Crystal & Symmetry & Functional & Spin magnetic moment of Cu [Bohr magnetons] & experiment \\
\hline
CuSO4 & Pnma & B3LYP & 0.77 & ordered moment 1 μB (powder, for Cu, neutron diffraction) \\
orthorhombic lithium copper vanadate & - & B3LYP & 0.72 & ordered moment 0.31 μB (orthorhombically distorted inverse spinel, single crystal, for Cu, elastic neutron diffraction) \\